Computed values

When Ti6ON5 (C2/m) is calculated with r2SCAN, the mean atomic volume is 9.6 Å3/atom.
We ran PBEsol on Mg3Rh4Tl2H (I4/mmm) and found that its mean atomic volume is 15.5 Å3/atom.
We ran r2SCAN on Rh3CuGa2 (P-3m1) and found that its mean atomic volume is 13.2 Å3/atom.
We ran SCAN on B11 ZrAg (P4/nmm) and found that its mean atomic volume is 19.8 Å3/atom. Experiment gives it a volume of 19.85 Å³/atom (diffraction).
When zincblende Ge0.5Si0.5 is calculated with HSE06+D3, the mean atomic volume is 20.7 Å3/atom.
We ran r2SCAN+rVV10 on C18H16FNO2 (P21) and found that its mean atomic volume is 9.4 Å3/atom.
When Cd2HgBe2Te5 (R3m) is calculated with SevenNet-0+D3(BJ) (machine-learned potential), the mean atomic volume is 28.9 Å3/atom.
When CaAu5Si2 (Immm) (-0.5% axial strain in the [010] direction) is calculated with HSE06, the mean atomic volume is 19.1 Å3/atom.